Calculated properties

formula & symmetry & case & method & remark & result & observed \\
\hline
C$_{26}$H$_{26}$S$_2$ & P$\bar{1}$, no. 2 & under 4 GPa pressure & SevenNet-0+D3(BJ) (machine-learned potential) & without LO-TO splitting & highest optical phonon frequency at Γ 3287 cm⁻¹ & - \\
K$_3$O$_4$V & Pnma, no. 62 & NM calculation & r2SCAN+U & - & cell volume per atom 17.4 Å³/atom & K3O4V (I-42m): volume 17.82 Å³/atom (diffraction) \\
Ge$_2$MgZr$_2$ & P4/mbm, no. 127 & - & r²SCAN & - & worst-axis ρ$_{0λ}$ 52.7 ×10⁻¹⁶ Ω m² & - \\
Au$_3$Ba$_3$Zn$_8$ & C2/m, no. 12 & - & r²SCAN & - & reflectivity at 450 nm 58 %; reflectivity at 550 nm 59 %; reflectivity at 633 nm 65 %; reflectivity at 650 nm 65 % & - \\
Zn4Cu2Ga & I4/mmm & - & PET-OMat-S (machine-learned potential) & - & single-crystal elastic constant C44 49.09 GPa; ν$_H$ 0.382 & - \\
CoCu & P$\bar{3}$m1, no. 164 & under 10 GPa pressure & LDA & - & total magnetic moment per atom 0.75 μB per atom & - \\
Cl$_3$INp & P2$_1$/m, no. 11 & - & r2SCAN+rVV10 shifted to the HSE06 gap & - & long-wavelength limit of the optical refractive index n$_∞$ 2.03; high-frequency relative permittivity 4.11; n(589 nm) 2.23; birefringence in the long-wavelength limit 0.407; birefringence at 589 nm 0.588; photon energy at which the direct absorption coefficient reaches 1 μm⁻¹ 2.04 eV & - \\
Ba$_2$IrNPt & P4/mmm, no. 123 & - & HSE06 & - & calculated electronic band gap 0.00 eV & - \\